Calculated properties

At the r2SCAN level, Ba3Sr3In2Ga [P-62m] shows an elastic constant (C11) of 27.5 GPa, an elastic constant (C12) of 15.1 GPa, an elastic constant (C13) of 15.7 GPa, an elastic constant (C33) of 25.5 GPa and an elastic constant (C44) of 13.2 GPa.
According to r2SCAN, Ga10IrLa2 [I4/mmm] has a width of hyperbolic range of 0.00 eV and a mean interband ε2 from 800 to 2500 nm of 42.
At the r2SCAN with HSE06 band edges level, an O_i center in B2InO6Sc [R-3] shows a transition level above valence band (+2/+1) of 0.21 eV, a transition level below conduction band (+2/+1) of 5.76 eV, a transition level above valence band (+1/0) of 0.95 eV, a transition level below conduction band (+1/0) of 5.03 eV, a transition level above valence band (0/-2) of 2.65 eV and a transition level below conduction band (0/-2) of 3.32 eV.
According to r2SCAN, Nb5Ta6 [C2/m] has a colour CIELAB (L*) of 73 and a colour CIELAB (a*) of 4.
At the r2SCAN level, β-MgPd3 [Pm-3m] (remark: without LO-TO splitting) shows a highest zone-center phonon frequency of 252 cm⁻¹.
At the r2SCAN+rVV10 level, Cu2HgSSnTe3 [Cm] shows a mean phonon frequency (Cu) of 119 cm-1, a mean phonon frequency (Hg) of 59 cm-1, a mean phonon frequency (Sn) of 129 cm-1, a mean phonon frequency (Te) of 114 cm-1 and a mean phonon frequency (S) of 246 cm-1.
At the r2SCAN+U level, CeH2CP2O6 [C2/m] shows an electrons per atom (filled shells, Ce 5d) of 1.3, a band centre from the valence band top (filled shells, Ce 5d) of -3.49 eV, an electrons per atom (filled shells, Ce 4f) of 0.8, a band centre from the valence band top (filled shells, Ce 4f) of -1.47 eV, an electrons per atom (filled shells, H 1s) of 0.6 and a band centre from the valence band top (filled shells, H 1s) of -4.19 eV.
At the r2SCAN level, double perovskite CaO6ReSr2 (remark: the magnetic order is undecided) shows a largest atomic moment of 0.43 μB, a magnetisation of 0.08 T, a size of the spin polarisation at Fermi level of 100 % and a lead of parallel spins over the best other order of 2 meV per magnetic atom.
According to r2SCAN+rVV10 with HSE06 band edges, CaF2(110) grown on SrBi2Ta2O9(100), lattice match 2 has a valence offset (film less substrate) of -1.89 eV and a conduction offset (film less substrate) of 3.87 eV.
At the HSE06 level, chalcopyrite lithium gallium ditelluride [I-42d] shows a theoretical least direct gap of 2.62 eV and a theoretical band gap with spin-orbit coupling of 2.23 eV. Measurements on it find a band gap of 2.41 eV and a band gap of 2.31 eV (chalcopyrite).
According to r2SCAN, the (110) surface of MnTe2 [Pnnm] (ending in Te over Te and 2 Mn) has a work function of 5.4 eV.
At the r2SCAN level, Ac2LiNpS5 [Cmc21] shows an electrons per atom (filled shells, S 3p) of 4.7 and a band centre from the valence band top (filled shells, S 3p) of -3.05 eV.